Computed values

bismuth tellurochloride (BiTeCl) [#186] (r2SCAN+rVV10 optimized structure) was studied in r²SCAN+rVV10 with independent particles and HSE06's gap, where absorption reaches 1 per μm, where its computed optical gap equals 2.13 eV. Experiment gives it a band gap of 0.7 eV (polar hexagonal layered, optical spectroscopy). BiSbTeSe2 [#160] (r2SCAN+rVV10 optimized structure) was studied in r²SCAN+rVV10 with independent particles and r²SCAN+rVV10's gap, where absorption reaches 1 per μm, where its computed optical gap equals 0.80 eV. Experimentally, BiSbTeSe2 (phase not stated) has a band gap of 0.3 eV (single crystal, approximate, bulk gap of topological insulator).